Calculated properties

tetragonal HfPdMn (I4mm, tetragonal)
functional: HISS
computed band gap E_g: 0.00 eV

hexagonal Nb4GeB2As (P-6m2, hexagonal)
functional: DFT (r2SCAN)
product of resistivity and electron mean free path along the least favourable axis: 28.1 ×10⁻¹⁶ Ω m²

Zr2Pd2LiAg (Amm2)
functional: hybrid DFT (HSE06)
E_f: -0.48 eV per atom

double perovskite Sr2MgUO6
functional: DFT (r2SCAN)
vibrational frequency with the highest IR intensity: 557 cm⁻¹
IR intensity of the most intense mode: 1059 km/mol
total infrared intensity: 7339 km/mol
highest polar LO phonon frequency: 689 cm⁻¹

rhombohedral Sr2CuO2I (R-3m, rhombohedral)
functional: DFT (r2SCAN)
bulk elastic modulus: 50 GPa

tetragonal YNiRh4Ga2 (P4/mmm, tetragonal)
functional: DFT (r2SCAN)
bulk elastic modulus: 180 GPa

monoclinic Co3FeSe4 (Cm, monoclinic)
functional: DFT (r2SCAN)
magnetic moment on the iron atom: 3.14 Bohr magnetons

CO2 (Pbcn), at 3 GPa
functional: DFT (LDA)
hole effective mass (harmonic mean over directions): 2.111 m_0

monoclinic ScGaN2 (P2/m, monoclinic)
functional: r2SCAN+D3(BJ)-ATM
remark: doubtful: it includes the strain energy of another functional's geometry
E_f: -1.20 eV per atom

monoclinic MoGeAs (C2/m, monoclinic)
functional: DFT (r2SCAN)
elastic constant C11: 352 GPa
elastic constant C12: 77.9 GPa
elastic constant C13: 73.3 GPa
elastic constant C22: 233 GPa
elastic constant C23: 103 GPa
elastic constant C33: 273 GPa

CsCl-type CdO, electrons
functional: r2SCAN+SOC
remark: The undoped crystal's own electrons and holes change the coefficient by 10 μV/K or more up to 10²⁰ per cm³ at 300 K, up to 10²⁰ at 600 K and up to 10²⁰ at 900 K, and the second set's often at heavier doping and lower temperature too. Those values, of which some even have their sign reversed, hang on the overlap, and on giving electrons and holes the same relaxation time. r2SCAN can close a real gap. HSE06 gives these bands no gap
maximum S²σ/τ at 300 K: 0.45 ×10¹⁰ W/(m K² s)
maximum S²σ/τ at 600 K: 1.7 ×10¹⁰ W/(m K² s)
maximum S²σ/τ at 900 K: 3.6 ×10¹⁰ W/(m K² s)

Ti0.88Si0.12O2 glass
functional: r2SCAN+rVV10
remark: a learned potential made the glass; this method failed its lab check; its conductivities tend to be low
k_AF (T = 300 K): 1.16 W m-1 K-1
thermal diffusivity coefficient at 300 K: 0.454 mm²/s

triclinic ZnIn2Se2S2 (P1, triclinic), Fe dopant on a Zn site
functional: hybrid DFT (HSE06)
(+/0) donor level above the valence band: 0.49 eV
(+/0) donor level below the conduction band: 1.69 eV

monoclinic Na2CuHgF6 (P21/c, monoclinic)
functional: r2SCAN+U
mean Bader effective charge Q_B of Na: 0.91 e
mean Bader effective charge Q_B of Cu: 1.41 e
mean Bader effective charge Q_B of Hg: 1.30 e
mean Bader effective charge Q_B of F: -0.76 e

rhombohedral CoNpF6 (R-3m, rhombohedral)
functional: r2SCAN+U
magnetization M: 0.75 μB per atom

tetragonal LaNi2GeP (P4/nmm, tetragonal)
functional: DFT (r2SCAN)
400–700 nm absorption cross section per volume of a sphere in water in the small-particle limit: 17 μm²/μm³
700–1350 nm absorption cross section per volume of a sphere in water in the small-particle limit: 8.9 μm²/μm³

Zr6RhCu5 (Cmmm)
functional: DFT (r2SCAN)
mean Bader atomic volume of zirconium: 15.3 Å3
mean Bader atomic volume of rhodium: 23.9 Å3
mean Bader atomic volume of copper: 18.5 Å3

NbS2/1L MoTe2 contact
functional: r2SCAN+rVV10
unrelaxed interfacial cleavage energy: 0.367 J m-2
equilibrium interlayer distance d_eq: 3.418 angstrom
WF of the contact: 6.297 eV
E_vac(with sheet) − E_vac(without sheet): -1.185 eV

MgCdO2 (Cm), at 600 K
functional: DFT (r2SCAN)
force from third-order IFCs as % of that from second-order IFCs at classical thermal displacements: 29
four-phonon share of heat-carrying phonon scattering in per cent: 17
percent of lattice heat conduction due to interband phonon tunneling: 4

monoclinic Nb2WMoC4 (Cm, monoclinic)
functional: PET-OMat-S (machine-learned potential)
volume: 11.1 Å³/atom

orthorhombic Li2GeSe3 (Imm2, orthorhombic), biaxial ε_∥ = +2%, (001) plane
functional: DFT (PBEsol)
lowest ω_opt(Γ) (< 0 if imaginary): 43.81 cm⁻¹

tetragonal LaFeNiP2 (I-4m2, tetragonal)
functional: DFT (r2SCAN)
largest on-site spin moment (sphere-integrated): 2.27 Bohr magnetons

RhPtZn4 (C2/m)
functional: DFT (r2SCAN)
rigidity modulus: 48.6 GPa
Young's modulus of elasticity: 132 GPa
negative ratio of transverse to axial strain: 0.36
ρ_calc: 11.2 g/cm^3
bulk modulus of elasticity: 159 GPa
elastic anisotropy index Aᵁ: 1.9

tetragonal Ac2HfO2N2 (I4/mmm, tetragonal)
functional: DFT (r2SCAN)
distance between the nearest hafnium and nitrogen atoms: 2.13 angstrom
distance between the nearest hafnium and oxygen atoms: 2.19 angstrom
distance between the nearest actinium and oxygen atoms: 2.47 angstrom

monoclinic Co2PS3 (P21, monoclinic)
functional: DFT (r2SCAN)
DOS at the Fermi level: 0.22 per eV per atom

MAX-phase Hf2AlC
functional: PBEsol+SOC
density of states within about 0.2 eV of the Fermi energy: 0.303 states/eV per atom

orthorhombic Ta3Pd (Cmmm, orthorhombic)
functional: HSEsol
volume: 16.7 Å³/atom

tetragonal CeCoIn5 (P4/mmm, tetragonal)
functional: DFT (PBE)
volume: 23.3 Å³/atom
observed: volume 22.80 Å³/atom (diffraction)

monoclinic BiSc6Te5 (C2/m, monoclinic)
functional: r2SCAN+rVV10
remark: metallic, and in good metals electrons carry most of the heat
K/μ: 2.00
longitudinal elastic wave velocity (v_l): 4.35 km/s
transverse sound velocity: 2.38 km/s
Debye sound velocity v_D: 2.65 km/s
T_Debye: 269 K
minimum lattice thermal conductivity: 0.59 W m-1 K-1

tetragonal Ba2SrCu2HgO6 (P4/mmm, tetragonal)
functional: DFT (r2SCAN)
density of states effective mass for electrons: 2.0 m_0
effective density of states in the conduction band at 300 K: 7.3e+19 cm^-3
ΔE to next CB (same spin): 0.00 eV
m_h*: 0.49 m_0
density of states effective mass of holes: 2.7 m_0
effective density of states at the valence band edge at 300 K: 1.1e+20 cm^-3

K3MgCdBiO6 (C2)
functional: HSEsol
remark: doubtful
hole effective mass (harmonic mean over directions): 1.824 m_0

tetragonal Pt12Zn3Al (P4/mmm, tetragonal)
functional: DFT (r2SCAN)
remark: metallic, and in good metals electrons carry most of the heat
K/μ: 2.91
longitudinal elastic wave velocity (v_l): 4.39 km/s
transverse sound velocity: 2.13 km/s
Debye sound velocity v_D: 2.40 km/s
T_Debye: 291 K
minimum lattice thermal conductivity: 0.80 W m-1 K-1